First-principles data

Task: estimate the r²SCAN+rVV10 with HSE06 band edges result for monoclinic Cu2SnS3(010) covered by cubic Ar(110).
Answer: valence-band edge of Ar above that of Cu2SnS3 -5.58 eV and conduction-band edge of Ar above that of Cu2SnS3 4.23 eV

Q: What does DFT (r2SCAN) give for SrPd3In2 (space group P6_3/mmc)?
A: The resistivity–mean free path product along the worst axis is 21.3 ×10⁻¹⁶ Ω m².

Q: What does DFT (PBEsol) give for Y2FeZnC (space group P4/mmm) (+2.4% strain applied along the [110] axis)?
A: The wavenumber of the lowest-lying optical phonon at the Brillouin zone centre (negative if imaginary) is 41.30 cm^-1.

Task: estimate the HSE06+D3(BJ) result for Mo4S2Se3Te3 (space group P1).
Answer: calculated widest band gap in the vicinity of the Fermi level 1.172 eV and calculated highest occupied to lowest unoccupied eigenvalue gap 1.172 eV

Task: estimate the vdW-DF2 result for Ba3InS4Cl (space group I4/mcm).
Answer: a-axis lattice constant 8.604 angstrom and lattice constant c 14.863 angstrom
In experiments on it, a = 8.361, c = 14.381 Å (296 K, diffraction).

Task: estimate the r²SCAN+rVV10 result for amorphous Ta0.37Hf0.36Sc0.27O2.05 (remark: a learned potential made the glass).
Answer: minimum thermal conductivity κ_min at 300 K from the Cahill model 0.88 W m⁻¹ K⁻¹, Cahill-Pohl minimum thermal conductivity at high temperature 0.97 W m⁻¹ K⁻¹, P-wave velocity VP 4.65 km s⁻¹ and transverse speed of sound 2.45 km s⁻¹

Q: What does hybrid DFT (HSE06) give for Mn3V3Se8 (space group R-3m)?
A: The calculated VBM–CBM gap is 0.00 eV.

Q: What does DFT (r2SCAN) give for MnFe2 (space group C2/m)?
A: The slope of ln(magnetic moment) vs. ln(volume) is 0.89 and the K is 110 GPa.